## CaPt2Sn (P4/mmm)
PET-OMat-S (machine-learned potential) results
lowest optical phonon at the zone centre (negative if imaginary): 49.55 cm⁻¹

## In2MoSbO8 (Cmmm)
r²SCAN+U results
electron mass (along a): 1.7 m_e
electron mass (along c): 2.3 m_e
electron mass (along b): 3.3 m_e

## Ca2RhIr3Ge4 (P-4m2)
DFT-r2SCAN results
permittivity at 633 nm (ε1): -7.2
permittivity at 633 nm (ε2): 16

## BaIn2Te2S2 (F222)
r²SCAN+rVV10 results
formation energy: -1.1 eV/atom

## TmCuSb2 (P4/nmm)
DFT-r2SCAN results
plasma frequency: 5.12 eV
rms Fermi velocity: 8.78 ×10⁵ m/s
resistivity times mean free path: 19.0 ×10⁻¹⁶ Ω m²
lowest plasma frequency: 2.47 eV
highest plasma frequency: 6.02 eV
resistivity times mean free path along best axis: 14.4 ×10⁻¹⁶ Ω m²

## TaNbZn4 (F-43m)
DFT-r2SCAN results
absorption of a small sphere in water (400 to 700 nm): 14 μm²/μm³
absorption of a small sphere in water (700 to 1350 nm): 5.0 μm²/μm³

## Ni2PdSb6 (P-31m)
DFT-r2SCAN results
electron phonon coupling lambda: 0.24
three lowest branches share of lambda: 27 %
superconducting temperature: 0.00 K
superconducting temperature anisotropic: 0.00 K
Sommerfeld coefficient with phonon enhancement: 9.6 mJ/(K² mol of formula units)
states of both spins at Fermi level: 0.36 per eV per atom

## RbK4H5 (C2/m)
DFT-r2SCAN results
electron effective mass: 0.53 m_e

## Rb2BaPt2(CN)8 (P4/mmm)
DFT-r2SCAN results
vibrational free energy (50 K): 91 meV/atom
vibrational free energy (100 K): 87 meV/atom
vibrational free energy (200 K): 70 meV/atom
vibrational free energy (298 K): 46 meV/atom
vibrational free energy (600 K): -64 meV/atom
vibrational free energy (1000 K): -261 meV/atom

## a-Al2O3-ZnO-CaO (molar ratio 47.1:42.6:10.3)
r²SCAN+rVV10 results
remark: a learned potential made the glass
density: 3.712 g/cm³
Young's modulus: 120.671 GPa
mean coordination of the cations: 4.511
mean bond length: 1.907 Å
formation energy: -2.819 eV/atom

## Sr2Ru2NiIrAs4 (C222), -3.6% biaxial strain in the (010) plane
HISS results
computed band gap: 0.0 eV

## MgBe8C3N2 (P-3m1)
DFT-r2SCAN results
formation energy: -0.6 eV/atom

## SrBi2O6 (P-31m), XPS O 1s signal
DFT-HSE06 results
binding energy from the valence band top: 526.02 eV

## α-Rh2O3
DFT-r2SCAN results
mean Bader basin volume (Rh): 11.8 Å³
mean Bader basin volume (O): 9.7 Å³

## Ba2Mn2O5 (Imma)
DFT-r2SCAN results
remark: the magnetic order is undecided
largest atomic moment: 3.51 μB
magnetisation: 0.71 T
size of the spin polarisation at Fermi level: 100 %
lead of parallel spins over the best other order: 3 meV per magnetic atom

## crystalline TaTi/a-HfO2, interfacial oxygen 2 nm⁻²
r²SCAN with HSE06 band edges results
remark: a learned potential made the glass; doubtful
hole barrier: 4.35 eV

## TiTaMnRu (F-43m)
DFT-r2SCAN results
reflectance (450 nm): 63 %
reflectance (550 nm): 62 %
reflectance (633 nm): 60 %
reflectance (650 nm): 59 %

## RbNa2BN2 (I4/mmm)
DFT (LDA) results
volume: 15 Å³/atom

## HfVZn2 (Fm-3m)
DFT-r2SCAN results
formation energy: -0.1 eV/atom

## C15 LaRu2 (Fd-3m)
DFT-PBE results
formation energy: -0.1 eV/atom

## SrO2 (I4/mmm), ion: Cu, by: interstitial, directions: 1
a learned potential (on structures that it relaxed and DFT didn't) results
migration barrier for interstitial Cu along the easiest path, by a learned potential: 0.05 eV

## TiSn9O20 (C2/m)
DFT-r2SCAN results
rms displacement along one axis at 298 K (Ti): 0.064 Å
rms displacement along one axis at 298 K (Sn): 0.054 Å
rms displacement along one axis at 298 K (O): 0.073 Å

## WNi3Cu2 (Cm)
DFT-r2SCAN results
magnetic moment: 0.0 μB/atom

## Mg8RhPd2 (Immm)
DFT-r2SCAN results
formation energy: -0.4 eV/atom

## Y2ZnIn (Imm2)
AM05 results
remark: doubtful: it includes the strain energy of another functional's geometry
formation energy: -0.4 eV/atom

## MgZnBeTe3 (P31)
r²SCAN+rVV10 results
magnetic moment: 0.0 μB/atom

## Ti2Sn (P63/mmc)
r²SCAN + spin-orbit coupling results
remark: The undoped crystal's own electrons and holes change the coefficient by 10 μV/K or more up to 10²¹ per cm³ at 300 K, up to 10²¹ at 600 K and up to 10²¹ at 900 K, and the second set's often at heavier doping and lower temperature too. Those values hang on the overlap, and on giving electrons and holes the same relaxation time. HSE06 gives these bands no gap
undoped Seebeck coefficient (300 K): 16 μV/K
undoped Seebeck coefficient (600 K): 8 μV/K
undoped Seebeck coefficient (900 K): 8 μV/K

## elpasolite Cs2NaErF6, at 300 kelvin
DFT-r2SCAN results
lattice thermal conductivity: 1.1 W/(m K)
isotopically pure lattice thermal conductivity: 1.1 W/(m K)
lattice thermal conductivity in 100 nm grains: 0.91 W/(m K)
lattice thermal diffusivity: 0.52 mm²/s
isochoric heat capacity: 2.09 MJ/(m³ K)
heat capacity weighted anharmonic linewidth percent of frequency: 6.0

## Ag2NiO3 (P-3m1)
r²SCAN+U results
volume: 11 Å³/atom

## hexagonal VSi2
optB88-vdW results
volume: 13 Å³/atom
lab value: volume 12.82 Å³/atom (diffraction)

## CuAlSnSe4 (I-4)
r²SCAN + spin-orbit coupling results
remark: The undoped crystal's own electrons and holes change the coefficient by 10 μV/K or more up to 10¹⁸ per cm³ at 900 K, and the second set's often at heavier doping and lower temperature too. Those values hang on the gap, and on giving electrons and holes the same relaxation time. r2SCAN usually makes a gap too narrow. HSE06 gives these bands a gap of 1.52 eV
undoped Seebeck coefficient (600 K): -501 μV/K
undoped Seebeck coefficient (900 K): -332 μV/K

## La3BO3N2 (Pnma), C on N's site, site 4c at 0.24 0.25 0.3, in the growth that favours it most
r²SCAN with HSE06 band edges results
formation energy with Fermi level in mid gap: 1.67 eV